{"formula": "Mg3Zn3S4Se2", "sg": "P3m1, No. 156", "case": "on the lattice of Cd3Zn3S4Se2", "xc": "HSE06", "calculated electronic band gap [eV]": 2.63}
{"formula": "MnFeGa", "sg": "I4mm", "xc": "r2SCAN", "gallium electric field gradient (Vzz) [×10²¹ V/m²]": -2.58, "EFG asymmetry parameter η at the Ga site": 0.00, "magnitude of e²qQ/h at the Ga site [MHz]": 10.7, "highest ν_NQR(Ga) [MHz]": 5.33}
{"formula": "Zr2Te3", "sg": "R-3", "case": "(0001) surface, ending in half a plane of Zr over 3 Te", "xc": "r2SCAN+rVV10", "outward relaxation of surface Zr atoms relative to the slab center [Å]": -0.43}
{"formula": "monoclinic NaHO", "sg": "P2_1/m, No. 11", "measured": "volume = 10.98 Å³/atom (diffraction)", "xc": "LDA", "V/N [Å3/atom]": 9.5}
{"formula": "Zr2Ru5AlSi2 (zirconium ruthenium aluminum silicide)", "sg": "P4/mbm, No. 127", "xc": "r2SCAN", "unscreened Drude plasma frequency ħω_p [eV]": 2.48, "smallest principal value of unscreened ħω_p [eV]": 1.52, "lowest bulk plasmon energy [eV]": 20.91, "solar absorptance at zero transmittance [%]": 50, "T_lum (film thickness 10 nm) [%]": 20, "spectral extent of optical hyperbolicity [eV]": 0.00}
{"formula": "RbFeS2 (rubidium iron sulfide)", "sg": "C2/c, No. 15", "xc": "r2SCAN+rVV10", "rubidium electric field gradient (Vzz) [×10²¹ V/m²]": 2.09, "EFG asymmetry parameter η at the Rb site": 0.57, "magnitude of e²qQ/h at the Rb site [MHz]": 6.75, "highest ν_NQR(Rb) [MHz]": 3.55, "iron electric field gradient (Vzz) [×10²¹ V/m²]": -2.03, "EFG asymmetry parameter η at the Fe site": 0.42}
{"formula": "AlVO4 (aluminum vanadium oxide)", "sg": "F-43m, No. 216", "xc": "PBEsol", "frequency of the lowest Γ-point optical mode (negative values denote imaginary frequencies) [cm^-1]": 26.47, "average high-frequency dielectric constant": 2.567, "directionally averaged long-wavelength refractive index": 1.602, "birefringence (ne − no)": 0.000}
{"formula": "CsPbSbBr6", "sg": "P312, No. 149", "xc": "r2SCAN+rVV10", "hull distance [meV atom⁻¹]": 73, "cohesive energy per atom [eV atom⁻¹]": 2.81, "density ρ [g/cc]": 4.18, "formation energy with SOC [eV atom⁻¹]": -1.039}
{"formula": "ZnP2 (zinc phosphide)", "sg": "Pna2_1, No. 33", "xc": "r2SCAN", "average QTAIM charge of Zn [e]": 0.65, "average QTAIM charge of P [e]": -0.33}
{"formula": "intermetallic Ca2Pt3Al9", "sg": "Cmcm, No. 63", "xc": "r2SCAN", "shear modulus [GPa]": 85.7, "Young's modulus (Y) [GPa]": 207, "negative ratio of transverse to axial strain": 0.21, "density ρ [g/cc]": 6.36, "bulk modulus [GPa]": 116, "universal elastic anisotropy index": 0.05}
{"formula": "Cu6Zn3Sn3Se4S8", "sg": "Cm, No. 8", "case": "Al_Zn defect, site 2a at 0.18 0 0.84, in the growth that favours it most", "xc": "r2SCAN with HSE06 band edges", "formation energy in the +1 charge state with the Fermi level at the valence band maximum [eV]": 0.07, "formation energy in the 0 charge state with the Fermi level at the valence band maximum [eV]": 0.98}
{"formula": "intermetallic ScTi2Ru3", "sg": "P4/mmm, No. 123", "case": "(110) facet, 8.7 Å film", "xc": "r2SCAN+SOC", "remark": "doubtful", "DOS within ~0.2 eV of EF [states/eV per atom]": 0.723}
{"formula": "ordered Cd0.25Hg0.75Te", "sg": "R3m, No. 160", "xc": "r2SCAN", "frequency of the lowest Γ-point optical mode (negative values denote imaginary frequencies) [cm^-1]": 17.67}
{"formula": "L12 TiPd3", "case": "-1.2% biaxial strain in the (111) plane", "xc": "PBEsol", "remark": "doubtful: the average over energy may be far from the value at the Fermi level itself, and can even change the other way", "DOS within ~0.2 eV of EF [states/eV per atom]": 0.534, "average Fermi velocity [10⁵ m/s]": 2.142}
{"formula": "Na2ThSb2 (sodium thorium antimonide)", "sg": "P-3m1, No. 164", "case": "+2.25% shear strain between [1-100] and [11-20]", "xc": "HSE06", "remark": "doubtful", "effective mass of electrons [m_0]": 0.55}
{"formula": "MgTi2O4 (magnesium titanium oxide)", "sg": "Cmcm, No. 63", "xc": "PET-OMAD-S (machine-learned potential)", "V/N [Å3/atom]": 9.6}